## yttrium iridium aluminum silicide YIrAl4Si2 (P4/mmm)
DFT-PBEsol results
bulk modulus K: 111 GPa

## EuCs2P4O12 (I-4)
DFT-r2SCAN results
3p orbital population per P atom (occupied states): 0.8
band center ε_3p − E_VBM of occupied P states: -8.87 eV
2p orbital population per O atom (occupied states): 4.6
band center ε_2p − E_VBM of occupied O states: -7.26 eV

## Ga2Na2GeS6 (Fdd2)
vdW-DF-cx results
E_form: -0.84 eV/atom

## NiAuSn4 intermetallic (P4/mmm)
PET-OMat-S (machine-learned potential) results
remark: without LO-TO splitting
maximum zone-center phonon frequency (no LO-TO splitting): 145 cm-1

## hafnium cobalt aluminum carbide Hf3CoAl2C (Fd-3m)
DFT-r2SCAN results
atomic volume: 15.2 Å^3/atom

## LiHf2O6B (Pc)
DFT-r2SCAN results
atomic volume: 10.1 Å^3/atom

## zirconium molybdenum oxide ZrMo2O8 (C2/m), native oxygen interstitial, in the growth that favours it most
r2SCAN+rVV10 with HSE06 band edges results
defect formation energy at the valence band maximum (q = -2): 7.63 eV

## lithium oxide Li2O (P4_2/mnm), (001) surface plane, 4.6 Å film
DFT-HSE06 results
computed energy band gap: 3.90 eV
measured: bulk Li2O (Fm-3m): band gap 8.0 eV

## Cs4CdZnPb2 (C2/m)
DFT-r2SCAN results
shortest Zn–Pb distance: 2.67 Å
shortest Cd–Pb distance: 2.82 Å
shortest Cs–Cd distance: 3.98 Å

## GaAg2TeSe4 (P1)
r2SCAN+rVV10 results
hyperbolic bandwidth: 0.11 eV
mean imaginary dielectric constant ε₂ due to interband transitions at wavelengths of 800 to 2500 nm: 7.1

## La3PI3 (I4132)
r2SCAN+rVV10 results
plasma frequency: 1.69 eV
Fermi-surface rms average of v_F: 2.53 ×10⁵ m/s
resistivity–mean free path product (ρλ): 47.1 ×10⁻¹⁶ Ω m²

## Li3Cr2P2O8F2 (P-1)
r2SCAN+U results
volumetric mass density: 3.25 g cm⁻³
decomposition energy (negative if stable): 36 meV atom⁻¹

## C13H10BrClN2PdS (P-1)
r2SCAN+rVV10 results
electron DOS mass m_de: 11 m₀
effective conduction band density of states (300 K): 8.7e+20 cm^-3
E_CB2 − E_CB1: 0.11 eV
hole effective mass m_p*: 5.9 m₀
effective hole mass for density of states calculations: 7.0 m₀
VB effective density of states at room temperature: 4.7e+20 cm^-3

## TlLa2NbMo2O12 (P4/nbm)
DFT-r2SCAN results
net magnetic moment μ: 0.00 μ_B/atom

## Nb2BC (Amm2)
DFT-PBEsol results
frequency of the lowest Γ-point optical mode (negative values denote imaginary frequencies): 152.9 cm-1

## FrAu intermetallic (Fm-3m)
a fit to the RPA's screening (on r2SCAN's bands) results
range-separation parameter of the model dielectric function: 1.08 Å⁻¹